Computed values

Crystal	Space group	Case	Theory	Remark	Result	lab value
Sr2Bi2O2S3	C2/m	at 300 K	r2SCAN	-	median speed (heat carriers along the worst direction) 1.2 km/s; median lifetime (heat carriers along the worst direction) 8.9 ps	-
Br₄I₂PdRb₂	I4/mmm, No. 139	-	r2SCAN+rVV10	-	highest mode slope 5.3 cm-1/GPa; highest mode Gruneisen parameter 0.39; least Gruneisen parameter of modes from 50 cm-1 -0.3; bulk modulus 19 GPa	-
Al₂BNi₆	Fm3̄m, No. 225	-	r2SCAN+rVV10	-	bulk modulus 210 GPa	-
C₃O₉Pr₂	I2₁3, No. 199	-	r2SCAN	-	mean Bader basin volume (Pr) 17.1 Å³; mean Bader basin volume (C) 3.3 Å³; mean Bader basin volume (O) 15.9 Å³	-
Al₅InN₆	P31m, No. 157	-	LAK	-	computed band gap 4.06 eV	-
Cs₂PtS₄V	Fddd, No. 70	-	r2SCAN+rVV10 shifted to the HSE06 gap	-	refractive index at 589 nm (along a) 3.24; refractive index at 589 nm (along b) 2.53; refractive index at 589 nm (along c) 2.28	-
SrCa6Ir	C2/c	-	r2SCAN	metallic, and in good metals electrons carry most of the heat	bulk over shear modulus 1.72; longitudinal sound speed 3.31 km/s; transverse sound speed 1.90 km/s; mean sound speed 2.11 km/s; Debye temperature 183 K; minimum lattice thermal conductivity 0.33 W/(m K)	-
O₂Zr	P4₂/nmc, No. 137	Al_Zr	r2SCAN with HSE06 band edges	-	emission width at 300 K (electron capture at charge 0) 0.82 eV	-
Ba₄CuO₁₂W₂Y	P4/mmm, No. 123	-	r2SCAN	-	field gradient Vzz (Cu) 1.56 ×10²¹ V/m²; field gradient's asymmetry (Cu) 0.00; quadrupole coupling size (Cu) 8.31 MHz; highest NQR line (Cu) 4.16 MHz	-
LaRh6GeSi3	P-6m2	-	r2SCAN	metallic, and in good metals electrons carry most of the heat	bulk over shear modulus 2.29; longitudinal sound speed 5.93 km/s; transverse sound speed 3.12 km/s; mean sound speed 3.48 km/s; Debye temperature 420 K; minimum lattice thermal conductivity 1.1 W/(m K)	-
ClCuTe₂	Pcca, No. 54	-	optB86b-vdW	-	volume 26.4 Å³/atom	ClCuTe2 (P21/c): volume = 27.39 Å³/atom (diffraction)
Pd₈Si₂Zn	C2/m, No. 12	-	r2SCAN	-	resistivity times mean free path along worst axis 13.8 ×10⁻¹⁶ Ω m²	-